First-principles data

orthorhombic LiCrVO4 (space group No. 74) was studied in r²SCAN+U (remark: the magnetic order is undecided), where its maximum local magnetic moment equals 2.41 μB, its saturation magnetisation μ_0M_s equals 0.00 T and its energy change from FM to the most stable non-FM ordering equals -16 meV per magnetic atom.
trigonal Ca3CdSn2 (space group No. 164) was studied in r2SCAN, where its magnetization M equals 0.00 μB/atom.
A nanosheet of ordered In0.5Ga0.5S (bilayer, one layer rotated by 180°, S at the hollow site) was studied in r²SCAN+D3(BJ), where its binding energy per unit area between the two layers equals 0.251 J m⁻².
In experiments on YAs (Fm-3m), the volume is 24.21 Å³/atom (diffraction). rock-salt YAs (space group Fm-3m) was studied in r2SCAN, where its average volume per atom equals 24.7 Å³/atom.
orthorhombic V2O5 (divanadium pentoxide) (space group No. 63) was studied in r²SCAN+rVV10, where its smallest vertical gap to the next band up among states near the conduction band edge equals 0.08 eV, its smallest separation ΔE_min to the next band for near-edge hole states equals 0.00 eV and its average in-plane electron effective mass equals 0.26 m_0.
Within PET-MAD-S 1.6 (machine-learned potential), HfZr4V2N7 (space group Cm) (-2% biaxial strain in the (001) plane) is found to have an average volume per atom of 10.9 Å³/atom.
Within a learned potential, on a structure that the potential relaxed and DFT didn't, rhombohedral NaBiMn2O6 (space group No. 148) is found to have a MLIP-relaxed volume (no DFT relaxation) of 12.69 Å³/atom, a MLIP formation energy (MLIP-relaxed structure, no DFT relaxation) of -1.707 eV atom⁻¹ and a MLIP energy above competing phases (MLIP-relaxed structure, no DFT relaxation) of 45 meV per atom.
monoclinic TlAuCl4 (thallium tetrachloroaurate) (space group No. 15) was studied in r2SCAN, where its largest principal effective mass of holes equals 3.60 m_0, its energy separation to the next band at the valence band maximum equals 0.42 eV, its smallest vertical gap to the next band up among states near the conduction band edge equals 0.00 eV, its smallest separation ΔE_min to the next band for near-edge hole states equals 0.00 eV and its r2SCAN limited electron DOS effective mass equals 2.52 m_0.
Within GW (G0W0@r²SCAN), tetragonal LiIn3P2S2 (space group No. 115) (start: r²SCAN) is found to have a calculated electronic band gap of 2.10 eV.
antifluorite sodium monoxide (-2% [001] uniaxial strain) was studied in PBEsol (remark: doubtful), where its directionally averaged hole effective mass (harmonic mean) equals 1.294 m_0.
When AgSbSe2 (rocksalt (B1), Fm-3m) is measured, the band gap is 0.6 eV. cubic AgSbSe2 (silver antimony diselenide) (space group No. 227) was studied in HSE06, where its calculated electronic band gap equals 0.54 eV.
monoclinic La2Al3I12Br3 (space group No. 5) was studied in r2SCAN, where its magnetization M equals 0.00 μB/atom.
Within r2SCAN, cubic KSF (space group No. 225) is found to have a high-frequency dielectric constant of 1.89.
Within r²SCAN+rVV10, tetragonal HgBrF (space group No. 129) is found to have a density of 8.53 g/cm3, an energy above the lowest-energy combination of other phases of 49 meV per atom and an energy of cohesion of 2.09 eV atom⁻¹.
Within r²SCAN+U, cubic Rb2MnCl6 (space group No. 225) is found to have a density of 2.98 g/cm3 and an energy above the lowest-energy combination of other phases of -31 meV per atom.
tetragonal Ag3TaSe4 (space group No. 121) was studied in vdW-DF-cx, where its density equals 7.22 g/cm3.